Simulation summary

[r²SCAN+rVV10] Cs2LiPuAt6 in Fm-3m: astatine 6p occupation number per atom = 5.4, occupied At 6p band center relative to the Fermi level = -2.25 eV
[HSEsol] TaO2 in I41/a, +4.5% shear strain between [110] and [001] (remark: doubtful: the k-points may have missed a band edge, or a crossing of bands): calculated band gap = 1.27 eV; vs experimental value: TaO2 (P42/mnm): band gap 0.3 eV (film, spectroscopic ellipsometry)
[r²SCAN+rVV10] CuZn(110) on an Y2SiO5(−111) (X2 oxyorthosilicate structure) substrate (remark: this method failed a lab check: a work of adhesion's change between two substrates): reversible work per unit area to separate the interface into two free surfaces = 1.00 J/m^2, work of adhesion Wad (at most 2γ_metal) = 0.999 J/m^2, equilibrium contact angle = 112 degrees
[r2SCAN] Sr2Rh5Bi4 in Fmmm, No. 69: principal EFG component Vzz at the Sr site = 2.38 ×10²¹ V/m², Sr-site field-gradient asymmetry parameter = 0.70, magnitude of the Sr quadrupole coupling constant = 17.5 MHz, maximum strontium nuclear quadrupole resonance (NQR) frequency = 2.80 MHz, principal EFG component Vzz at the Bi site = -40.7 ×10²¹ V/m², Bi-site field-gradient asymmetry parameter = 0.58
[r2SCAN] VS2 in I-4m2, No. 119: average volume per atom = 18.3 Å³ per atom
[HSE12] Ba2SrY3Ag3In3 in Imm2, No. 44: calculated band gap = 0.00 eV
[r2SCAN] MoCr2Pt9 in P4/mmm, No. 123: Mo-site field-gradient asymmetry parameter = 0.00, principal EFG component Vzz at the Cr site = -0.63 ×10²¹ V/m², Cr-site field-gradient asymmetry parameter = 0.00
[r2SCAN] SrAs2O6 in C2/c, No. 15: energy above the convex hull = 40 meV/atom, E_coh = 4.62 eV per atom, mass density = 4.73 g/cc